{"formula": "ScNi2Ga", "sg": "Fm-3m", "case": "compare: mixture", "experimental value": "volume 13.67 Å³/atom (diffraction)", "xc": "DFT (PBEsol)", "PBEsol equilibrium volume [A^3/atom]": 13.22, "PBEsol formation energy [eV per atom]": -0.599}
{"formula": "NbPS", "sg": "Immm", "case": "compare: mixture", "experimental value": "volume 16.08 Å³/atom (diffraction)", "xc": "DFT (PBEsol)", "PBEsol equilibrium volume [A^3/atom]": 15.78, "PBEsol formation energy [eV per atom]": -0.949}
{"formula": "CaO6TeZr", "sg": "P312, No. 149", "case": "compare: mixture", "xc": "DFT (PBEsol)", "PBEsol equilibrium volume [A^3/atom]": 13.64, "PBEsol formation energy [eV per atom]": -2.369}
{"formula": "CrHo2O6", "sg": "C2/c, No. 15", "case": "compare: mixture", "xc": "DFT (PBEsol)", "remark": "4f levels left out", "PBEsol equilibrium volume [A^3/atom]": 11.82, "PBEsol formation energy [eV per atom]": -2.878}
{"formula": "ZrIrSi", "sg": "Pnma", "case": "compare: elements", "xc": "DFT (PBEsol)", "PBEsol equilibrium volume [A^3/atom]": 15.77, "PBEsol formation energy [eV per atom]": -1.176}